Computed values

r²SCAN, of the electrons alone, at long wavelengths run on Pb5Sb8S17 in C2/c finished: optical anisotropy Δn = 0.568, index of refraction = 3.173
r²SCAN + spin-orbit coupling run on Ra2LaPaO6 in C2/m finished: spin-splitting energy ΔE (VB) = 0.00 meV, valence-band linear Rashba/Dresselhaus spin-splitting coefficient = 0.00 eV Å, CB spin splitting = 0.00 meV, SOC-induced spin-splitting parameter α (conduction band) = 0.00 eV Å
WC run on HfMnPt2 in P4/mmm finished: magnetization M = 0.72 Bohr magnetons per atom
r²SCAN+rVV10 run on Na2CaPbCl6 in R3 finished: electron band mass = 1.35 m_0
DFT-r2SCAN run on K3Ag in C2/m, spin-orbit: if heavy finished: ω_log (r2SCAN, with any SOC correction) = 5.1 meV, electron–phonon coupling constant times mean square phonon energy = 10 meV²
DFT (LDA) run on Pb2Fe2OS2F2 in I4/mmm finished: density of electronic states g(E) within roughly 0.2 eV on either side of the Fermi level = 0.579 states/eV per atom, degree of spin polarisation around E_F = -45.69 %, largest local magnetic moment (spin contribution) = 3.101 Bohr magnetons
r²SCAN+U shifted to the HSE06 gap run on Gd5Co2O12 in P1 finished: theoretical absorption edge offset above E_g = 0.13 eV, energy at which direct absorption first reaches 10 per micrometre = 1.85 eV, α_dir(589 nm) = 13 per μm, theoretical maximum power conversion efficiency of a 0.5 μm thick solar cell from direct absorption = 25.1 %
r²SCAN+rVV10 run on Ag2HgGeTe2S2 in Fmm2 finished: ρ = 6.19 g/cc, energy above the lowest-energy combination of other phases = 71 meV atom⁻¹, crystal binding energy relative to isolated atoms = 2.94 eV/atom
DFT-r2SCAN run on CaMgIn in P63/mmc finished: ρλ along the worst axis = 25.6 ×10⁻¹⁶ Ω m²
r²SCAN+rVV10 run on RbHf2Cl9 in P2/c finished: 4p orbital population per Rb atom (occupied states) = 6.0, centroid of the occupied Rb 4p PDOS (E_VBM = 0) = -8.55 eV, 5d orbital population per Hf atom (occupied states) = 2.4, 3p orbital population per Cl atom (occupied states) = 5.4, centroid of the occupied Cl 3p PDOS (E_VBM = 0) = -1.44 eV
DFT-r2SCAN run on plutonium (Pu) in P21/m finished: plasma frequency ω_p = 2.26 eV, root-mean-square Fermi velocity = 1.59 ×10⁵ m/s, bulk resistivity × electron mean free path = 17.8 ×10⁻¹⁶ Ω m², lowest Drude plasma frequency = 1.98 eV, largest intraband plasma frequency = 2.64 eV, ρ × λ (best axis) = 12.4 ×10⁻¹⁶ Ω m²
GLLB-SC run on chalcopyrite zinc germanium nitride finished: theoretical minimum direct band gap = 2.749 eV [expt.: ZnGeN2 (Pna21): band gap 3.2 eV (powder, diffuse reflectance at room temperature)]